CuMn2Cl6 in C2/m | r2SCAN+U+rVV10 | net spin moment 1.00 μB/atom
K2TiF5 in Pmmm | r2SCAN+U | maximum magnetic moment on an individual atom 0.71 μB | volume magnetization μ0M 0.00 T | magnetic energy difference ΔE = E_other − EFM (lowest-energy other order) -12 meV per magnetic atom
Tl2Te3 (dithallium tritelluride) in C2/c | r2SCAN+rVV10 | mass density 7.88 g/cm3 | signed distance to the hull of all other phases (positive above) -3 meV atom⁻¹ | cohesive energy 2.67 eV/atom; vs observed: Tl2Te3 (monoclinic, Cc): density = 7.988 g/cm³ (X-ray density, X-ray diffraction)
GdScIr2H4 in Amm2, element: H | a learned potential, harmonic, on a structure that the potential relaxed and DFT didn't | lowest Γ-point optical phonon frequency from a machine-learned potential (negative if imaginary) 106 1/cm | ML-potential frequency of the top Gamma-point phonon excluding the LO shift 1880 1/cm | lowest vibrational wavenumber among modes that double the unit cell (machine-learned force field, negative when imaginary) 39 1/cm | most negative phonon frequency (MLIP, 0 if no imaginary modes) 0 1/cm | MLIP maximum phonon frequency 1883 1/cm | MLIP-predicted mean phonon wavenumber 681 1/cm
gallium-doped germanium grown at 700 °C with a dopant concentration of 10^20 cm⁻³ | VASP (PBEsol) (remark: an upper limit) | log10 of the compensating charge density in e/cm³ 12
RhO2 in P42/mnm | PBEsol | ρλ along the c-axis 12.26 10⁻¹⁶ Ω m²
Mg3Zn5O8 in Cm, (100) in-plane biaxial strain of -2.25% | PBEsol | hole effective mass mh* harmonically averaged over directions 0.712 m0 | energy relative to the unstrained structure 8.293 meV atom⁻¹ | average in-plane normal stress (+ tensile, − compressive) -4.922 GPa
monoclinic vanadium(IV) oxide in P2_1/c | r2SCANh | computed direct band gap 1.85 eV | mass density 4.69 g/cm3; vs observed: density = 4.65 g/cm³ (specific gravity)
Ti2Ta4ZnGe in P4/mmm | r²SCAN | ΔEf -0.20 eV/atom
PbSnSSe in Amm2 | rev-vdW-DF2 | computed Eg (direct) 0.679 eV
NiCN2 (nickel cyanamide) in P6_3/mmc | r²SCAN | mass density 4.18 g/cm3 | signed distance to the hull of all other phases (positive above) 48 meV atom⁻¹ | cohesive energy 5.42 eV/atom
Hf2ZrTiN4 in I-4m2 | PBEsol | K0 278 GPa
BaTaO2N (BTON) in Pmc2_1 | r²SCAN | computed E_gap 1.93 eV; vs observed: BaTaO2N (perovskite, Pm-3m): optical gap = 1.9 eV (powder, 298 K, diffuse reflectance onset)
CaCd2As2 in P-3m1 | PBEsol | cell volume per atom 23.6 Å³ per atom; vs observed: volume = 23.99 Å³/atom (diffraction)
galena (lead sulphide), (111) in-plane biaxial strain of +3% | r²SCAN | a 6.034 angstrom | mass density 7.252 g/cm3 | mean NN distance 3.017 angstrom | shortest S–neighbor distance in the first coordination shell 3.017 angstrom | longest center-to-vertex distance in the S coordination polyhedron 3.017 angstrom | ε⊥ (normal to the (111) plane) -3.151 %; vs observed: unstrained PbS (Fm-3m): density = 7.5 g/cm³ (300 K); unstrained PbS (galena, Fm-3m): a = 5.936 Å
cubic dimagnesium germanide | HSE06 | computed Eg (direct) 1.769 eV; vs observed: smallest direct gap = 1.64 eV (antifluorite, E0 transition at k = 0, tentative assignment, electroreflectance)
Zn2STe in R3m, ε_[0001] = -1%, uniaxial | PBEsol | longitudinal sound velocity vl (polycrystalline) 4.365 km/s | transverse acoustic velocity vT in polycrystalline form 2.301 km/s | elastic Debye temperature θD 268.1 K
ScRu3C in Pm-3m | r²SCAN | solar-weighted absorptance of a planar surface 49 % | −ε1/ε2 at 450 nm 0.00 | optical reflectance for 450 nm light 57 % | polarization contrast in reflectance at 450 nm 0 points
B2 ScAg in Pm-3m | LAK | N(E) within ~0.2 eV of EF 0.732 states/eV per atom | mean Fermi speed 5.363 10⁵ m/s
γ-VH2 in Fm-3m, -1.5% biaxial strain in the (001) plane, other dimensions held | PBEsol | resistivity ρ at 300 K 11.1 uOhm cm
B2 PdAl in Pm-3m | r²SCAN | net spin moment 0.00 μB/atom
Al2V4O13 in C2 | PBE | ΔEf -2.45 eV/atom
PtGe in P63/mmc, on the lattice of PtSn | LDA | N(E) within ~0.2 eV of EF 0.531 states/eV per atom | mean Fermi speed 6.789 10⁵ m/s
ScNbGe in P4/nmm | r²SCAN | ΔEf -0.72 eV/atom